Compound & Symmetry & Case & Method & Result & experiment \\
\hline
MoS$_2$Te$_2$W & P$\bar{6}$m2 & S-site As, 1 of 8 replaced & rev-vdW-DF2 & lattice constant a 3.352 Å; lattice constant c 13.10 Å; mean distance from the doped site to its 3 nearest neighbours 2.576 Å; change in volume per atom -0.260 % & - \\
In$_2$PSb & R3m & - & PBEsol & lattice constant a 4.366 Å; lattice constant c 21.51 Å; density 5.363 g/cm³; mean distance to the nearest neighbour 2.613 Å; shortest distance from In to its first shell of neighbours 2.540 Å; longest distance from In to its first shell of neighbours 2.809 Å & - \\
pyrite-type RuTe$_2$ & - & - & PBEsol & lattice constant a 6.375 Å; density 9.132 g/cm³; mean distance to the nearest neighbour 2.637 Å & a = 6.36 Å (C2 (pyrite type)), density 9.066 g/cm³ (pyrite) \\
barium magnesium antimonide BaMg$_2$Sb$_2$ & P$\bar{3}$m1 & P = 1.5 GPa & PBEsol & lattice constant a 4.709 Å; lattice constant c 7.955 Å; density 4.668 g/cm³; mean distance to the nearest neighbour 2.975 Å; shortest distance from Ba to its first shell of neighbours 3.432 Å; longest distance from Ba to its first shell of neighbours 3.432 Å & BaMg2Sb2 (Al2CaSi2 type, P-3m1) at ambient pressure: density 4.47 g/cm³ (X-ray density); BaMg2Sb2 (P-3m1) at ambient pressure: a = 4.77, c = 8.1 Å (diffraction) \\
tantalum phosphide TaP & I4$_1$md & - & PBEsol & lattice constant a 3.312 Å; lattice constant c 11.28 Å; density 11.38 g/cm³; mean distance to the nearest neighbour 2.510 Å; mean distance from Ta to its 6 nearest neighbours 2.517 Å & a = 3.318, c = 11.339 Å (295 K, powder X-ray diffraction), density 11.15 g/cm³ (tetragonal) \\
GaAl2AsSb2 & Imm2 & at 3 GPa & PBEsol & lattice constant a 4.179 Å; lattice constant b 12.52 Å; lattice constant c 5.892 Å; density 4.762 g/cm³; mean distance to the nearest neighbour 2.493 Å; shortest distance from Sb to its first shell of neighbours 2.602 Å & - \\
BGaP$_2$ & R3m & - & PBEsol & lattice constant a 3.508 Å; lattice constant c 17.58 Å; density 3.788 g/cm³; mean distance to the nearest neighbour 2.067 Å; shortest distance from Ga to its first shell of neighbours 2.247 Å; longest distance from Ga to its first shell of neighbours 2.333 Å & - \\
brucite MgH2O2 & P-3m1 & +1% biaxial strain in the (0001) plane & PBE+D3(BJ) & lattice constant a 3.184 Å; lattice constant c 4.568 Å; density 2.414 g/cm³; mean distance to the nearest neighbour 1.194 Å; shortest distance from H to its first shell of neighbours 0.965 Å; longest distance from H to its first shell of neighbours 0.965 Å & unstrained MgH2O2 (brucite, P-3m1): a = 3.147, c = 4.769 Å (299 K, X-ray diffraction), density 2.39 g/cm³ (given as specific gravity) \\
rock salt ClNa & Fm$\bar{3}$m & - & PBEsol & lattice constant a 5.595 Å; density 2.217 g/cm³; mean distance to the nearest neighbour 2.797 Å; shortest distance from Cl to its first shell of neighbours 2.797 Å; longest distance from Cl to its first shell of neighbours 2.797 Å & a = 5.64 Å (298 K), density 2.2 g/cm³ (halite) \\
rock salt PbS & - & - & PBEsol & lattice constant a 5.898 Å; density 7.747 g/cm³; mean distance to the nearest neighbour 2.949 Å; shortest distance from S to its first shell of neighbours 2.949 Å; longest distance from S to its first shell of neighbours 2.949 Å & a = 5.94 Å (300 K), density 7.6 g/cm³ (galena) \\
sellaite (F$_2$Mg) & - & - & PBEsol & lattice constant a 4.625 Å; lattice constant c 3.055 Å; density 3.166 g/cm³; mean distance to the nearest neighbour 1.984 Å; shortest distance from Mg to its first shell of neighbours 1.984 Å; longest distance from Mg to its first shell of neighbours 1.997 Å & a = 4.623, c = 3.052 Å (tetragonal, 298 K), density 3.148 g/cm³ (theoretical density) \\
TaNb2N3 & Amm2 & +1% uniaxial strain along [100] & PBE & lattice constant a 5.642 Å; lattice constant b 2.972 Å; lattice constant c 15.45 Å; density 10.48 g/cm³; mean distance to the nearest neighbour 2.216 Å; shortest distance from N to its first shell of neighbours 2.209 Å & - \\